Li7TaO6 [#146], (0001) plane strained biaxially by -2.4% by DFT-PBEsol -> theoretical lowest direct bandgap 4.772 eV
SrCu2O2 [#141] by DSH -> theoretical lowest direct bandgap 4.200 eV [measured: band gap 3.3 eV]